Task: estimate the r2SCAN+rVV10 result for triclinic C14H10BrNS (space group P-1).
Answer: stiffness matrix element C24 0.0 GPa, stiffness matrix element C25 4.2 GPa, stiffness matrix element C26 -0.3 GPa, stiffness matrix element C34 -0.2 GPa, stiffness matrix element C35 1.6 GPa and stiffness matrix element C36 1.1 GPa

Task: estimate the r2SCAN with HSE06 band edges result for Zr on La's site in hexagonal La2O3 (space group P-3m1) (remark: further charges may be stable).
Answer: (1+/1−) defect level above the top of the valence band 4.71 eV and (1+/1−) defect level below the bottom of the conduction band 0.58 eV

Task: estimate the r2SCAN+rVV10 result for Cs2NaNbBr6 (space group Fm-3m).
Answer: m_e* (DOS) 5.8 m₀, CB effective density of states at 300 K 3.5e+20 cm^-3, E(next same-spin CB) − E(lowest CB) 0.77 eV, hole effective mass 6.0 m₀, effective hole mass for density of states calculations 5.3 m₀ and effective valence band density of states (300 K) 3.1e+20 cm^-3

Q: What does r2SCAN+D3(BJ) give for 4Hb-TaS2 (+0.5% isotropic strain within the (0001) plane)?
A: The atomic volume is 19.3 Å³ per atom.
When unstrained TaS2 (Fmm2) is measured, the volume is 35.06 Å³/atom (diffraction).

Task: estimate the r2SCAN+rVV10 result for RbLiLa2Se4 (space group Cmcm) (at 300 K).
Answer: frequency at 50% cumulative lattice thermal conductivity 39 1/cm and frequency at 90% cumulative lattice thermal conductivity 103 1/cm

Q: What does r2SCAN meta-GGA give for a statistically disordered mixed crystal of InxAl1−xN (x = 0.5) (space group P6_3mc)?
A: The ΔE_mix is 66.4 meV atom⁻¹, the regular solution parameter Ω is 0.531 eV per shared site, the D_calc is 5.52 g cm⁻³ and the volume in excess of the Vegard's law prediction is -0.3 %.

Q: What does HSE06 hybrid DFT give for triclinic RbSeO4 (space group P-1)?
A: The lowest zone-center optical phonon frequency (negative if imaginary) is 41.36 1/cm.

Task: estimate the PET-OMat-S (machine-learned potential) result for orthorhombic HfGe (space group Pnma).
Answer: ω_max(Γ) of the simulation cell 228.8 1/cm

Task: estimate the HSE06 hybrid DFT result for monoclinic Sr2Zr3O8 (space group C2/m).
Answer: atomic volume 15.3 Å³ per atom

Q: What does DFT (PBEsol) give for rhombohedral ordered Hf0.5Ti0.5N (space group R-3m)?
A: The compression modulus is 281 GPa.

Task: estimate the r2SCAN meta-GGA result for rhombohedral YSc2S (space group R3m).
Answer: lightness (L*) 77, CIE 1976 a* coordinate -1, CIELAB b* (+ yellow, − blue) 4 and chroma in the CIE L*a*b* colour space 4

Q: What does r2SCAN meta-GGA give for hexagonal Mg2Ni12P7 (space group P-6)?
A: The mean net atomic charge of Mg from Bader analysis is 1.69 e, the mean net atomic charge of Ni from Bader analysis is 0.11 e and the mean net atomic charge of P from Bader analysis is -0.67 e.

Q: What does r2SCAN shifted to the HSE06 gap give for Ba2YPuO6 (space group C2/m)?
A: The refractive index extrapolated to infinite wavelength is 2.01, the electronic contribution to the dielectric constant is 4.02, the index of refraction at 589 nm is 2.05, the Δn (long-wavelength limit) is 0.016, the refractive-index anisotropy at 589 nm is 0.016 and the Abbe's number is 33.

Task: estimate the r2SCAN meta-GGA result for the (100) face of tetragonal SrAu2Ga2 (space group P4/nmm) (terminated by SrAu2Ga2 over SrAu2Ga2).
Answer: directionally averaged tensile surface stress 0.9 N/m

Q: What does optB86b-vdW give for tetragonal KLi2PS4 (space group I-42m) (remark: doubtful: it includes the strain energy of another functional's geometry)?
A: The ΔE_f is -1.11 eV/atom.

Task: estimate the HSE06 hybrid DFT result for Ta2TiW5 (space group Pmm2).
Answer: atomic volume 16.6 Å³ per atom

Task: estimate the r2SCAN+rVV10 result for SrTe2 (space group I4/mcm).
Answer: mean on-site interatomic force constant (IFC) for Sr 61 N/m and mean on-site interatomic force constant (IFC) for Te 79 N/m

Task: estimate the DFT (PBEsol) result for orthorhombic LaSbO4 (space group Cmmm).
Answer: CBM effective mass 0.37 m₀

Task: estimate the mBJ result for N substituting for O (next to 2 Hf and 1 Sn) in HfSnO4 (space group Pmn21) (6.25% N).
Answer: total spin moment m_s of the cell 1 μ_B and highest spin moment of any atom 0.595 μ_B

Task: estimate the r2SCAN meta-GGA result for Ba8RhPtAu2 (space group P2/m).
Answer: average Bader volume of Ba 42.8 Å3, average Bader volume of Rh 47.7 Å3, average Bader volume of Pt 49.1 Å3 and average Bader volume of Au 53.8 Å3

Q: What does r2SCAN+SOC give for cubic Mn3FeN (space group Pm-3m)?
A: The N orbital magnetic moment (spin quantization axis along c) is -0.002 μ_B and the m_orb(N) for M ∥ a is 0.000 μ_B.

Task: estimate the r2SCAN+U result for monoclinic MgMnV4O12 (space group C2).
Answer: distance to the convex hull 81 meV atom⁻¹ and D_calc 3.25 g cm⁻³

Task: estimate the r2SCAN with HSE06 band edges result for a Nd-for-Ca substitution in monoclinic Ca2Ta2O7 (space group C2/m).
Answer: FWHM at 300 K of the luminescence from hole capture by a centre of charge 0 0.71 eV

Q: What does r2SCAN meta-GGA give for tetragonal BaRu4B4 (space group P4_2/n)?
A: The main component V_zz of the EFG tensor at Ba is 15.3 ×10²¹ V/m², the EFG asymmetry parameter η at the Ba site is 0.00, the absolute value of eQV_zz/h at the barium nucleus is 87.2 MHz, the position of the highest-frequency peak in the barium NQR spectrum is 43.6 MHz, the main component V_zz of the EFG tensor at Ru is 7.94 ×10²¹ V/m² and the EFG asymmetry parameter η at the Ru site is 0.80.

Q: What does r2SCAN+rVV10 with HSE06 band edges give for a Pm-for-Ga substitution in CuAu-ordered GaSb0.5As0.5 (space group P-4m2) (in the growth environment that most promotes this defect)?
A: The E_form (E_F at midgap) is 2.37 eV.

Task: estimate the r2SCAN meta-GGA result for C15 LuFe2 (space group Fd-3m).
Answer: main component V_zz of the EFG tensor at Lu 0.00 ×10²¹ V/m², main component V_zz of the EFG tensor at Fe -4.97 ×10²¹ V/m² and EFG asymmetry parameter η at the Fe site 0.00

Task: estimate the r2SCAN+rVV10 result for amorphous In16As7Se77 (remark: a learned potential made the glass).
Answer: harmonic vibrational heat capacity per unit mass at 100 K 0.218 kJ/(kg K), harmonic vibrational heat capacity per unit mass at 150 K 0.253 kJ/(kg K), harmonic vibrational heat capacity per unit mass at 200 K 0.270 kJ/(kg K), harmonic vibrational heat capacity per unit mass at 250 K 0.278 kJ/(kg K), harmonic vibrational heat capacity per unit mass at 300 K 0.283 kJ/(kg K) and harmonic vibrational heat capacity per unit mass at 400 K 0.289 kJ/(kg K)

Task: estimate the PBEsol+SOC result for alpha-WB (space group I4_1/amd).
Answer: electron-phonon coupling strength 0.46, relative contribution of the three lowest phonon branches to λ 27 %, superconducting T_c 1.1 K, anisotropic superconducting transition temperature 1.2 K, T_c^McMillan 1.3 K and superconducting transition temperature from the Allen–Dynes formula 1.3 K
As measured, it has a superconducting temperature of 4.3 K.

Task: estimate the HSE06 hybrid DFT result for triclinic Na2Cu2Si4O11 (space group P-1).
Answer: electronic contribution to the dielectric constant 2.42, refr. index 1.55, birefringence 0.094, below-gap reflectance 0.047 and electronic polarizability 20.1 Å³ per formula unit

Q: What does AM05 give for tetragonal CdLaZnIn2 (space group I4mm)?
A: The calculated electronic band gap is 0.00 eV.

Q: What does r2SCAN meta-GGA give for cubic ordered CdTe0.75Se0.25 (space group P-43m)?
A: The Fröhlich effective mass for holes is 0.57 m₀ and the Frohlich mass (electron) is 0.091 m₀.

Q: What does r2SCAN+rVV10 give for hexagonal Ca3N (space group P6_3/mcm)?
A: The elastic shear modulus is 14 GPa and the Young's modulus is 36 GPa.